Q: What does r2SCAN meta-GGA give for CaCo2SiC (Cmcm)?
A: The energy above hull (E_hull) is 57 meV atom⁻¹, the crystal binding energy relative to isolated atoms is 5.05 eV atom⁻¹, the N(EF) is 0.44 per eV per atom, the band value of the electronic specific heat coefficient is 5.15 mJ/(mol K²) and the mass density is 5.09 g/cm3.

Task: estimate the r2SCAN meta-GGA result for Ba2SrCa (Cmmm).
Answer: energy above hull (E_hull) 25 meV atom⁻¹, crystal binding energy relative to isolated atoms 1.98 eV atom⁻¹, N(EF) 0.86 per eV per atom, band value of the electronic specific heat coefficient 8.08 mJ/(mol K²) and mass density 2.92 g/cm3

Q: What does r2SCAN meta-GGA give for Ca4MgRu (C2/c)?
A: The energy above hull (E_hull) is 79 meV atom⁻¹, the crystal binding energy relative to isolated atoms is 2.68 eV atom⁻¹, the N(EF) is 0.69 per eV per atom, the band value of the electronic specific heat coefficient is 9.78 mJ/(mol K²) and the mass density is 2.53 g/cm3.

Task: estimate the r2SCAN meta-GGA result for Ta2AgAl3 (P63/mmc).
Answer: energy above hull (E_hull) 13 meV atom⁻¹, crystal binding energy relative to isolated atoms 5.20 eV atom⁻¹, N(EF) 0.19 per eV per atom, band value of the electronic specific heat coefficient 2.64 mJ/(mol K²), mass density 9.66 g/cm3 and ΔHf (incl. SOC) -0.278 eV atom⁻¹

Task: estimate the r2SCAN meta-GGA result for BiInO4 (Cmmm).
Answer: energy above hull (E_hull) 27 meV atom⁻¹, crystal binding energy relative to isolated atoms 3.97 eV atom⁻¹, N(EF) 0.014 per eV per atom, band value of the electronic specific heat coefficient 0.18 mJ/(mol K²), mass density 8.03 g/cm3 and ΔHf (incl. SOC) -1.220 eV atom⁻¹

Q: What does r2SCAN meta-GGA give for Ba2PtAu3Sn4 (P-4m2)?
A: The energy above hull (E_hull) is 33 meV atom⁻¹, the crystal binding energy relative to isolated atoms is 3.98 eV atom⁻¹, the N(EF) is 0.47 per eV per atom, the band value of the electronic specific heat coefficient is 11.1 mJ/(mol K²), the mass density is 9.86 g/cm3 and the ΔHf (incl. SOC) is -0.676 eV atom⁻¹.

Q: What does r2SCAN meta-GGA give for Ca6Ag2Au (Immm)?
A: The energy above hull (E_hull) is 74 meV atom⁻¹, the crystal binding energy relative to isolated atoms is 2.71 eV atom⁻¹, the N(EF) is 0.81 per eV per atom, the band value of the electronic specific heat coefficient is 17.10 mJ/(mol K²), the mass density is 3.98 g/cm3 and the ΔHf (incl. SOC) is -0.305 eV atom⁻¹.

Task: estimate the r2SCAN meta-GGA result for Sc5Ge2Bi2 (Cmce).
Answer: energy above hull (E_hull) 0.0 meV atom⁻¹, crystal binding energy relative to isolated atoms 4.51 eV atom⁻¹, N(EF) 0.67 per eV per atom, band value of the electronic specific heat coefficient 14.31 mJ/(mol K²), mass density 6.38 g/cm3 and ΔHf (incl. SOC) -0.885 eV atom⁻¹

Task: estimate the r2SCAN meta-GGA result for ZrMnSi (Pnma).
Answer: energy above hull (E_hull) 0.0 meV atom⁻¹, crystal binding energy relative to isolated atoms 5.30 eV atom⁻¹, N(EF) 0.24 per eV per atom, band value of the electronic specific heat coefficient 1.74 mJ/(mol K²) and mass density 5.94 g/cm3

Task: estimate the r2SCAN meta-GGA result for SrNi2Zn (R3m).
Answer: energy above hull (E_hull) 36 meV atom⁻¹, crystal binding energy relative to isolated atoms 3.28 eV atom⁻¹, N(EF) 0.74 per eV per atom, band value of the electronic specific heat coefficient 6.96 mJ/(mol K²) and mass density 5.82 g/cm3

Q: What does r2SCAN meta-GGA give for HfCd2In (P4/mmm)?
A: The energy above hull (E_hull) is 0.0 meV atom⁻¹, the crystal binding energy relative to isolated atoms is 2.87 eV atom⁻¹, the N(EF) is 0.31 per eV per atom, the band value of the electronic specific heat coefficient is 2.96 mJ/(mol K²), the mass density is 10.29 g/cm3 and the ΔHf (incl. SOC) is -0.143 eV atom⁻¹.

Q: What does r2SCAN+U give for Rb5Ce2F12 (C2/m)?
A: The energy above hull (E_hull) is 25 meV atom⁻¹, the N(EF) is 0.57 per eV per atom, the band value of the electronic specific heat coefficient is 25.5 mJ/(mol K²) and the mass density is 4.04 g/cm3.

Q: What does r2SCAN meta-GGA give for Y3RhIr2In2Ge (Amm2)?
A: The energy above hull (E_hull) is 30 meV atom⁻¹, the crystal binding energy relative to isolated atoms is 5.39 eV atom⁻¹, the N(EF) is 0.62 per eV per atom, the band value of the electronic specific heat coefficient is 13.05 mJ/(mol K²), the mass density is 9.58 g/cm3 and the ΔHf (incl. SOC) is -0.854 eV atom⁻¹.

Q: What does r2SCAN meta-GGA give for Mg6CuIn (I4/mmm)?
A: The energy above hull (E_hull) is 86 meV atom⁻¹, the crystal binding energy relative to isolated atoms is 2.07 eV atom⁻¹, the N(EF) is 0.36 per eV per atom, the band value of the electronic specific heat coefficient is 6.80 mJ/(mol K²) and the mass density is 3.25 g/cm3.

Task: estimate the r2SCAN meta-GGA result for Ti3TaRh4 (Pmma).
Answer: energy above hull (E_hull) 61 meV atom⁻¹, crystal binding energy relative to isolated atoms 6.17 eV atom⁻¹, N(EF) 0.81 per eV per atom, band value of the electronic specific heat coefficient 15.36 mJ/(mol K²), mass density 10.15 g/cm3 and ΔHf (incl. SOC) -0.702 eV atom⁻¹

Task: estimate the r2SCAN meta-GGA result for TaAl4 (I4/m).
Answer: energy above hull (E_hull) 106 meV atom⁻¹, crystal binding energy relative to isolated atoms 4.65 eV atom⁻¹, N(EF) 0.54 per eV per atom, band value of the electronic specific heat coefficient 6.35 mJ/(mol K²), mass density 6.00 g/cm3 and ΔHf (incl. SOC) -0.188 eV atom⁻¹

Task: estimate the r2SCAN+rVV10 result for K3RaI4 (P63/mmc).
Answer: energy above hull (E_hull) 22 meV atom⁻¹, crystal binding energy relative to isolated atoms 2.92 eV atom⁻¹, N(EF) 0.03 per eV per atom, band value of the electronic specific heat coefficient 0.56 mJ/(mol K²), mass density 4.00 g/cm3 and ΔHf (incl. SOC) -1.620 eV atom⁻¹

Q: What does r2SCAN meta-GGA give for AgAu2Sn8 (C2/m)?
A: The energy above hull (E_hull) is 135 meV atom⁻¹, the crystal binding energy relative to isolated atoms is 3.17 eV atom⁻¹, the N(EF) is 0.42 per eV per atom, the band value of the electronic specific heat coefficient is 10.9 mJ/(mol K²), the mass density is 8.75 g/cm3 and the ΔHf (incl. SOC) is 0.084 eV atom⁻¹.

Q: What does r2SCAN meta-GGA give for Y5Tl3 (P63/mcm)?
A: The energy above hull (E_hull) is 10 meV atom⁻¹, the crystal binding energy relative to isolated atoms is 3.82 eV atom⁻¹, the N(EF) is 1.08 per eV per atom, the band value of the electronic specific heat coefficient is 20.32 mJ/(mol K²), the mass density is 7.49 g/cm3 and the ΔHf (incl. SOC) is -0.526 eV atom⁻¹.

Q: What does r2SCAN meta-GGA give for Y4NiGa3 (Pmm2)?
A: The energy above hull (E_hull) is 47 meV atom⁻¹, the crystal binding energy relative to isolated atoms is 4.33 eV atom⁻¹, the N(EF) is 0.68 per eV per atom, the band value of the electronic specific heat coefficient is 12.80 mJ/(mol K²) and the mass density is 5.63 g/cm3.

Q: What does r2SCAN meta-GGA give for Gd2ThMg (P4/mmm)?
A: The energy above hull (E_hull) is 18 meV atom⁻¹, the crystal binding energy relative to isolated atoms is 3.95 eV atom⁻¹, the N(EF) is 0.67 per eV per atom, the band value of the electronic specific heat coefficient is 6.32 mJ/(mol K²), the mass density is 7.88 g/cm3 and the ΔHf (incl. SOC) is -0.030 eV atom⁻¹.

Task: estimate the r2SCAN meta-GGA result for L12 YbAl3.
Answer: energy above hull (E_hull) 0.0 meV atom⁻¹, crystal binding energy relative to isolated atoms 3.59 eV atom⁻¹, N(EF) 0.46 per eV per atom, band value of the electronic specific heat coefficient 4.32 mJ/(mol K²), mass density 5.70 g/cm3 and ΔHf (incl. SOC) -0.405 eV atom⁻¹
Experiment gives it a Sommerfeld coefficient of 50 mJ/(mol K²) (roughly, at a low temperature, from the heat capacity, on a single crystal), a density of 5.683 g/cm³ (X-ray density) and a formation enthalpy of -130 kJ/mol (powder, direct calorimetry).

Task: estimate the r2SCAN meta-GGA result for YMo2Fe5Co5 (P-1).
Answer: energy above hull (E_hull) 181 meV atom⁻¹, crystal binding energy relative to isolated atoms 4.78 eV atom⁻¹, N(EF) 0.82 per eV per atom, band value of the electronic specific heat coefficient 25.1 mJ/(mol K²) and mass density 8.23 g/cm3

Task: estimate the r2SCAN meta-GGA result for Sc5Pt2Au2 (Cmce).
Answer: energy above hull (E_hull) 39 meV atom⁻¹, crystal binding energy relative to isolated atoms 5.25 eV atom⁻¹, N(EF) 0.79 per eV per atom, band value of the electronic specific heat coefficient 16.65 mJ/(mol K²), mass density 9.26 g/cm3 and ΔHf (incl. SOC) -1.000 eV atom⁻¹